DFT results

MgZrPt2Sb2 (space group I-42d), p-type carriers by HSE06 with spin–orbit coupling => S at carrier concentration 1e+18 cm⁻³ and T = 300 K 314 uV/K, S at carrier concentration 1e+19 cm⁻³ and T = 300 K 152 uV/K, S at carrier concentration 1e+20 cm⁻³ and T = 300 K 75 uV/K
Ga2BAlN3Sb (space group Pm), on the lattice of Ga2BAlN3As by SevenNet-l3i5 (machine-learned potential) => lowest q = 0 optical phonon frequency ν_opt (minus sign if imaginary) 73.20 cm⁻¹
BeMg3Te4 (space group Cm), -1.5% uniaxial strain along [010], other dimensions held by r2SCAN => energy relative to the unstrained structure 1.419 meV atom⁻¹, uniaxial stress (+ tensile, − compressive) -1.001 GPa
TaNb3C2As2 (space group P3m1) by r2SCAN => interband part of Im ε(ω) at a photon energy of 3 eV 15, interband part of Im ε(ω) at a photon energy of 5 eV 11
Si0.58Al0.24Sr0.11B0.07O1.735 glass by r2SCAN+rVV10 (remark: a learned potential made the glass) => harmonic specific heat at 100 K 0.261 J/(g K), harmonic specific heat at 150 K 0.399 J/(g K), harmonic specific heat at 200 K 0.514 J/(g K), harmonic specific heat at 250 K 0.611 J/(g K), harmonic specific heat at 300 K 0.691 J/(g K), harmonic specific heat at 400 K 0.812 J/(g K)
Nb3Mo(PO4)6 (space group R3) by r2SCAN+U => energy separation between the spin-up and spin-down valence band maxima 1.83 eV, energy of the other spin channel's band edge above the conduction band minimum 0.02 eV
KNd2CuS4 (space group Cmcm) by r2SCAN => V/N 24.7 Å³/atom; vs observed: volume 24.27 Å³/atom (diffraction)
CaLa5Te6 (space group C2/m), (131) facet, outermost layer CaLa5Te6, subsurface CaLa5Te6 by r2SCAN+rVV10 => work function 2.86 eV
HfTi6Sn6 (space group P6/mmm) by r2SCAN => DOS at EF with SOC 0.47 per eV per atom
Sn2Te3 (space group P-1) by r2SCAN+rVV10 => C24 -0.4 GPa, C25 3.9 GPa, C26 -2.1 GPa, C34 -8.7 GPa, C35 3.8 GPa, C36 -1.2 GPa
beta-CuCl by r2SCAN => maximum thickness-extensional electromechanical coupling k_t² 5.3 %, maximum longitudinal piezoelectric strain coefficient 16.7 pC/N, maximum longitudinal piezoelectric stress coefficient 0.53 C/m2, maximum effective transverse piezoelectric coefficient e31,f 0.56 C/m2, maximum longitudinal piezoelectric voltage coefficient 230.0 mV m/N, maximum piezoelectric energy-harvesting FOM (e31,f)²/(ε_0ε_r) 5.0 GPa
SrAl4 (space group I4/mmm) by r2SCAN => EFG tensor eigenvalue Vzz for Sr 1.68 ×10²¹ V/m², strontium electric field gradient (EFG) asymmetry parameter 0.00, modulus of the strontium nuclear quadrupole coupling e²Qq/h 12.4 MHz, highest Sr NQR frequency 2.07 MHz
Sc4PdNi3 (space group R-3m), (10-10) facet, 5.2 Å film by HSEsol (remark: doubtful: it includes the strain energy of another functional's geometry) => surface energy 1.57 J m⁻²
S67Si33 glass by r2SCAN+rVV10 (remark: a learned potential made the glass) => density ρ 1.76 g/cm^3
CaAu2F8 (space group Pnnm) by r2SCAN => ΔHf -2.05 eV atom⁻¹
CsAg2F7 (space group C2/c) by r2SCAN => minimum silver–fluorine bond distance d_min 1.90 Å, minimum cesium–fluorine bond distance d_min 3.01 Å